Within r2SCAN+rVV10 and r2SCAN, Tl3VSe4 in I-43m is found to have a strongest Raman line of 99 cm-1, a strongest Raman line percent of area of 80, a strongest Raman line efficiency of 28000 ×10⁻⁹ per cm per sr, a total Raman efficiency of 35000 ×10⁻⁹ per cm per sr and a mean electronic permittivity of 8.59. Ba5Se4S in Immm, orthorhombic was studied in r2SCAN+rVV10 and r2SCAN, where its strongest Raman line equals 79 cm-1, its strongest Raman line percent of area equals 33, its strongest Raman line efficiency equals 2.3 ×10⁻⁹ per cm per sr, its total Raman efficiency equals 6.9 ×10⁻⁹ per cm per sr and its mean electronic permittivity equals 4.72. Within DFT-r2SCAN, wurtzite zinc monoselenide in P63mc, hexagonal is found to have a strongest Raman line of 202 cm-1, a strongest Raman line percent of area of 46, a strongest Raman line efficiency of 12 ×10⁻⁹ per cm per sr, a total Raman efficiency of 25 ×10⁻⁹ per cm per sr and a mean electronic permittivity of 6.30. Experiment gives ZnSe (F-43m) an electronic permittivity of 6.2. Within r2SCAN+rVV10 and r2SCAN, mercury indium selenide (HgIn2Se4) in I-4, tetragonal is found to have a strongest Raman line of 133 cm-1, a strongest Raman line percent of area of 65, a strongest Raman line efficiency of 8000 ×10⁻⁹ per cm per sr, a total Raman efficiency of 12000 ×10⁻⁹ per cm per sr and a mean electronic permittivity of 7.70. MgZn7O8 in P3m1, trigonal was studied in DFT-r2SCAN, where its strongest Raman line equals 99 cm-1, its strongest Raman line percent of area equals 24, its strongest Raman line efficiency equals 13 ×10⁻⁹ per cm per sr, its total Raman efficiency equals 56 ×10⁻⁹ per cm per sr and its mean electronic permittivity equals 4.05. Within DFT-r2SCAN, Ca4DyO(BO3)3 in Cm, monoclinic is found to have a strongest Raman line of 940 cm-1, a strongest Raman line percent of area of 15, a strongest Raman line efficiency of 11 ×10⁻⁹ per cm per sr, a total Raman efficiency of 78 ×10⁻⁹ per cm per sr and a mean electronic permittivity of 3.03. Within DFT-r2SCAN, Tl2TiO3 in Pnma, orthorhombic is found to have a strongest Raman line of 783 cm-1, a strongest Raman line percent of area of 20, a strongest Raman line efficiency of 440 ×10⁻⁹ per cm per sr, a total Raman efficiency of 2200 ×10⁻⁹ per cm per sr and a mean electronic permittivity of 5.13. K2Pb2O3 in I213, cubic was studied in DFT-r2SCAN, where its strongest Raman line equals 199 cm-1, its strongest Raman line percent of area equals 25, its strongest Raman line efficiency equals 730 ×10⁻⁹ per cm per sr, its total Raman efficiency equals 2900 ×10⁻⁹ per cm per sr and its mean electronic permittivity equals 4.68.